Simulation summary

When HfPtAl intermetallic (space group P-62m, no. 189) is calculated with r²SCAN, the formation enthalpy is -1.1 eV/atom. We ran r²SCAN on the barium lutetium oxide Ba4Lu6O13 (space group Iba2, no. 45) and found that its energy spacing of the two uppermost valence bands is 0.06 eV. When the lutetium hafnium oxide Lu2Hf2O7 (space group C2/m, no. 12) is calculated with r²SCAN, the volume per atom is 16 A^3/atom. We ran PBEsol on TaIrSi (space group F-43m) (-4.5% uniaxial strain along [111]) and found that its lowest optical-branch frequency at the BZ center (negative for an imaginary mode) is 201.8 cm⁻¹. When the niobium vanadium ruthenium carbide NbVRuC (space group P-6m2, no. 187) is calculated with HSE06, the formation enthalpy is -0.4 eV/atom. When Ca2 O5 Te1 (space group C2/c, no. 15) is calculated with r²SCAN, the heat capacity per unit mass at constant volume and 298 K is 0.530 J g⁻¹ K⁻¹. We ran r²SCAN on Zr2TiIr3 intermetallic (space group Immm, no. 71) and found that its main component Vzz of the EFG tensor at Zr is 3.29 ×10²¹ V/m², its zirconium electric field gradient (EFG) asymmetry parameter is 0.88, its magnitude of e²qQ/h at the Zr site is 14.0 MHz, its position of the highest-frequency peak in the zirconium NQR spectrum is 3.77 MHz, its main component Vzz of the EFG tensor at Ti is -1.96 ×10²¹ V/m² and its titanium electric field gradient (EFG) asymmetry parameter is 0.90. We ran r²SCAN on the barium strontium zinc oxide BaSrZnO3 (space group Cmcm, no. 63) (remark: has imaginary modes) and found that its largest imaginary phonon frequency is -41 cm⁻¹, its highest lattice vibrational frequency is 537 cm⁻¹ and its highest zone-centre LO frequency is 537 cm⁻¹. When BaAuSn intermetallic (space group P63/mmc, no. 194) is calculated with rev-vdW-DF2, the DOS within ~0.2 eV of EF is 0.966 states/eV per atom. When the radium strontium selenide RaSr2Se3 (space group P-3m1, no. 164) (+2% biaxial strain in the (11-20) plane, other dimensions held) is calculated with r²SCAN, the static relative permittivity is 12. When Fe4(PO4)3 (space group Cc) is calculated with r²SCAN+U, the band gap pressure coefficient is -8.4 meV/GPa, the theoretical derivative of the band gap with respect to ln V is 1.02 eV, the theoretical dE_g^dir/d ln V is 1.01 eV, the d ln μ/d ln V of the magnetic moment μ is 0.02 and the hydrostatic bulk modulus is 121 GPa. When interstitial H in La2SiO4Se (space group Pbcm) (in the growth that favours it most) is calculated with r²SCAN with HSE06 band edges (remark: further charges may be stable), the defect formation energy ΔHD,q (q = +1, EF = EV) is 0.05 eV, the defect formation energy ΔHD,q (q = 0, EF = EV) is 2.71 eV and the defect formation energy ΔHD,q (q = -1, EF = EV) is 3.76 eV. We ran r²SCAN on the cobalt nickel zinc silicide CoNi4Zn2Si8 (space group R-3m, no. 166) and found that its shear modulus is 55 GPa and its E is 149 GPa. We ran DD-RSH-CAM with spin-orbit coupling on ordered Mg0.25Cd0.25Zn0.5Te (space group I-42m, no. 121) and found that its theoretical energy band gap is 2.4 eV. When ordered Zr0.8Ti0.2 (space group Ibam, no. 72) is calculated with r²SCAN, the bandwidth of hyperbolic dispersion is 0.00 eV and the average imaginary part of the interband relative permittivity (800–2500 nm) is 53. We ran r²SCAN+U shifted to the HSE06 gap on the manganese niobium vanadium oxide Mn2Nb3VO12 (space group Pc, no. 7) and found that its n∞ is 2.39, its electronic dielectric constant is 5.69, its real part of the complex refractive index at 589 nm is 2.62, its double refraction at long wavelengths is 0.142, its refractive-index anisotropy at 589 nm is 0.209 and its direct optical absorption onset E_onset at 1 μm⁻¹ is 2.29 eV. We ran r²SCAN with hybrid band edges on the GaN/Ti0.7Si0.3O2 interface (remark: a learned potential made the glass) and found that its valence-edge offset (barrier for holes) is 1.483 eV. When SrPd2Al intermetallic (space group Pmmn, no. 59) is calculated with r²SCAN, the calculated density is 6.16 g cm⁻³, the E_compound − E_competing phases is 9 meV per atom, the E_coh per atom is 4.18 eV/atom and the density of states at the Fermi level is 0.32 per eV per atom. When 1T-TiTe2 is calculated with HSE06+D3(BJ), the DOS within ~0.2 eV of EF is 0.310 states/eV per atom and the mean carrier speed at the Fermi energy is 5.575 10⁵ m/s. Experimentally, ScPt3 (Pm-3m) has a formation enthalpy of -380 kJ/mol. When L12 ScPt3 (space group Pm-3m, no. 221) is calculated with rVV10, the formation enthalpy is -1.0 eV/atom. We ran r²SCAN+rVV10 on K2PbHfTe4 (space group P2/m) and found that its main component Vzz of the EFG tensor at Pb is 5.20 ×10²¹ V/m², its lead electric field gradient (EFG) asymmetry parameter is 0.11, its main component Vzz of the EFG tensor at Hf is -14.3 ×10²¹ V/m², its hafnium electric field gradient (EFG) asymmetry parameter is 0.07, its magnitude of e²qQ/h at the Hf site is 1161 MHz and its position of the highest-frequency peak in the hafnium NQR spectrum is 249 MHz. When the strontium manganese antimonide Sr2MnSb2 (space group Pnma, no. 62) is calculated with r²SCAN+rVV10, the mh* along c is 0.64 m_0, the b-axis hole effective mass is 1.2 m_0 and the m*h,a is 15 m_0. When Cu2 Ge1 Te3 (space group Imm2, no. 44) is calculated with r²SCAN, the shear modulus is 25 GPa and the E is 66 GPa. We ran r²SCAN on the (211) surface of ZnO2 (space group Pa-3) (remark: may be polar) and found that its surface energy γ is 1.2 J m-2. We ran HSE06 + spin-orbit coupling on valence-band holes in Br1 N1 Sr2 (space group R-3m, no. 166) (remark: The holes are so heavy that they may hop rather than move in bands, which the calculation assumes) and found that its Seebeck coefficient (1e+18 cm⁻³ doping, 300 K) is 854 μV K⁻¹, its Seebeck coefficient (1e+19 cm⁻³ doping, 300 K) is 656 μV K⁻¹, its Seebeck coefficient (1e+20 cm⁻³ doping, 300 K) is 458 μV K⁻¹ and its Seebeck coefficient (1e+21 cm⁻³ doping, 300 K) is 264 μV K⁻¹. When Heusler Rh2MnGe is calculated with r²SCAN, the formation enthalpy is -0.6 eV/atom. When SrYGa3 intermetallic (space group Cmcm, no. 63) is calculated with r²SCAN, the reflectivity (450 nm) is 40 %, the reflectivity (550 nm) is 45 %, the reflectivity (633 nm) is 50 % and the reflectivity (650 nm) is 50 %. When holes in LaSi3N5 (space group P212121) is calculated with HSE06 + spin-orbit coupling, the Seebeck coefficient (1e+18 cm⁻³ doping, 300 K) is 615 μV K⁻¹, the Seebeck coefficient (1e+19 cm⁻³ doping, 300 K) is 419 μV K⁻¹, the Seebeck coefficient (1e+20 cm⁻³ doping, 300 K) is 237 μV K⁻¹ and the Seebeck coefficient (1e+21 cm⁻³ doping, 300 K) is 108 μV K⁻¹. When the cobalt manganese sulfide CoMn2S4 (space group C2/m, no. 12) is calculated with r²SCAN, the average atomic basin volume of cobalt from Bader analysis is 10.2 Å^3, the average atomic basin volume of manganese from Bader analysis is 9.8 Å^3 and the average atomic basin volume of sulfur from Bader analysis is 21.4 Å^3. When Hf2ZrIrN (space group Cmcm) is calculated with r²SCAN (remark: metallic, and in good metals electrons carry most of the heat), the K/G is 2.11, the longitudinal wave speed cL is 4.90 km s⁻¹, the transverse acoustic velocity is 2.64 km s⁻¹, the average acoustic velocity is 2.95 km s⁻¹, the characteristic Debye temperature Θ is 345 K and the κ_min is 0.87 W/mK. When the gadolinium nickel carbide Gd4Ni13C4 (space group Cmmm, no. 65) is calculated with r²SCAN, the electronic density of states at the Fermi level N(EF) is 0.40 per eV per atom. We ran r²SCAN+rVV10 on Y4ScTe5 (space group I4/mmm) and found that its L* value is 51, its a* value is 18, its CIELAB b* is -4 and its CIELAB chroma C* is 18.